Task: estimate the r2SCAN result for CrNi7 [P4/mmm].
Answer: mass per unit volume 8.93 g cm⁻³

Task: estimate the revTPSS result for BiSeI [Pnma].
Answer: a-axis lattice constant 8.721 Å, b 4.211 Å and c-axis lattice parameter 10.824 Å
Experimentally, BiSeI (Pnma) has a = 8.697, b = 4.221, c = 10.574 Å (293 K, diffraction, on the paper's own axes).

Task: estimate the r2SCAN result for Pd2CuAu [P4/mmm].
Answer: volume per atom 15 Å^3/atom

Q: What does a fit to the RPA's screening (on r²SCAN's bands) give for rock-salt PbTe [Fm-3m]?
A: The inverse range of the dielectric screening is 1.14 Å⁻¹.